Simulation summary

O6 Ru1 Sr3 (R-3, no. 148) was studied in r2SCAN+U, where its shear modulus of elasticity equals 34 GPa and its elastic modulus (E) equals 92 GPa.
Within r²SCAN, Ba1 C2 Ni1 (Amm2, no. 38) (at 600 K) is found to have a frequency at which the normalised accumulated lattice thermal conductivity reaches 50% of 72 cm^-1 and a frequency at which the normalised accumulated lattice thermal conductivity reaches 90% of 184 cm^-1.
I3 Ni1 (R-3, no. 148) was studied in r2SCAN+D3(BJ), where its volume per atom equals 31.9 Å3/atom.
Within r2SCAN with HSE06's shift, amorphous Ge–Sb–Te (19 at.% Ge, 19 at.% Sb and 62 at.% Te) (remark: a learned potential made the glass; this method failed a lab check: Tauc gap, between like materials) is found to have a calculated optical band gap Eg from the Tauc plot of 0.620 eV.
Within r2SCAN+U+rVV10, Cu2 O6 Pu1 (P-1, no. 2) is found to have a largest on-site spin moment (sphere-integrated) of 1.01 μB.
Within HSE, KAt (P63/mmc) is found to have a formation energy per atom of -1.69 eV per atom.
Within r2SCAN+SOC, Cu1 Ni6 S8 (R-3, no. 148) is found to have an orbital moment per Ni atom (M ∥ c) of 0.016 μB.
spinel CuFeCr4S8 was studied in r²SCAN, where its volume per atom equals 17.4 Å3/atom. As measured, CuFeCr4S8 (F-43m) has a volume of 17.36 Å³/atom (diffraction).
Within r²SCAN, SrCdAlF7 (P21/c) is found to have a volume per atom of 12.5 Å3/atom.
C14H2F10N2 (P21/c, no. 14) was studied in r2SCAN+rVV10, where its per-atom electron population of the occupied F(2p) states equals 5.2 and its occupied F 2p band centre relative to the VBM equals -6.26 eV.
Within r2SCAN+rVV10, α-Ta(110) deposited on rhombohedral FeBO3(10-11) is found to have a shortest film–substrate distance of 2.10 angstrom and an interfacial dipole of -0.328 eV.
NiRhAl2 (P4/mmm) was studied in r²SCAN, where its mean Bader charge on nickel atoms equals -1.72 e, its mean Bader charge on rhodium atoms equals -2.21 e and its mean Bader charge on aluminum atoms equals 1.97 e.